MgTe in R-3m, at 300 K
functional: r2SCAN+rVV10
median vg (heat carriers, highest-κ direction): 1.5 km/s
median lifetime of heat-carrying phonons along the direction of highest thermal conductivity: 29 ps

Sr3LaCu2O8 in Amm2
functional: DFT-r2SCAN
bulk elastic modulus: 134 GPa

Nb2Mo4Ge3C3 in C2/c
functional: DFT-r2SCAN
volume per atom: 13.6 Å³/atom

RbHSO4 in P2_1/c
functional: DFT-r2SCAN
mh at 9° to [001]: 17 mₑ
b-axis hole mass mh,b: 42 mₑ

Ca2N in R-3m
functional: r2SCAN+D4, Reuss's bound, as under hydrostatic pressure
bulk elastic modulus: 35 GPa
lab value: bulk modulus = 48.9 GPa (powder, synchrotron XRD in a diamond anvil cell without pressure medium)

BaPtAs2O8 in C2/m, neutral O vacancy (VO) (site 2 of 3), 36-atom supercell, referenced to the pure elements
functional: DFT-HSE06
formation energy: 2.02 eV

La2Pd4Pt2B in I4/mmm, (101) face, LaPd2Pt-terminated, with B beneath
functional: DFT-r2SCAN
work function: 3.89 eV

Ta5N6(0001)/SrMg2As2(0001) junction
functional: r2SCAN+rVV10
shortest interatomic distance across the interface: 2.07 angstrom
interface dipole (ID): 1.04 eV

CdHgZn2Te4 in P-42m
functional: DFT-HSE06
formation energy from the elements: -0.52 eV per atom

YFe2O4 in C2/m
functional: r2SCAN+U
K/G: 2.59
vl: 6.97 km/s
transverse elastic wave velocity vt: 3.52 km/s
Debye-averaged speed of sound: 3.95 km/s
characteristic Debye temperature Θ: 505 K
κL,min: 1.4 W/m-K

ErAcPdSe3 in P2_1/m
functional: r2SCAN+rVV10 shifted to the HSE06 gap
long-wavelength index of refraction: 2.99
high-frequency dielectric constant: 8.94
real refractive index (589 nm): 3.29
long-wavelength birefringence: 0.066
Δn at 589 nm: 0.279
energy at which direct absorption first reaches 1 per micrometre: 1.38 eV

wurtzite GaN in P63mc, S on N's site next to Si on Ga's site
functional: DFT-r2SCAN
pairing energy (S_N^+ + Si_Ga^+ ⇌ (S_N-Si_Ga)^2+, > 0 is attractive): -0.77 eV

amorphous Hf2Si2N2O5, interstitial C (C_i), mean value for the sites sampled
functional: DFT-HSE06
remark: this method missed its lab check in oxides; a learned potential made the glass; only 1 of 6 sites gave a value
vertical level position in the gap measured from EV, charge change +2 to +3: -0.74 eV
E_CBM − ε_vert(+2→+3): 5.38 eV

La8IrIn3 in P6_3mc, recoil-free γ-ray resonance absorption by iridium-193
functional: DFT-r2SCAN
iridium isomer shift referenced to metallic iridium: 2.67 mm/s

Tl(0001) on GaN(10−10) (wurtzite structure)
functional: r2SCAN+rVV10 with HSE06 band edges
Schottky barrier Φn: 1.22 eV

La5CoAu2 in Pbam
functional: DFT-r2SCAN
small-sphere absorption in water over the 400–700 nm range: 20 μm²/μm³
small-sphere absorption in water over the 700–1350 nm range: 5.0 μm²/μm³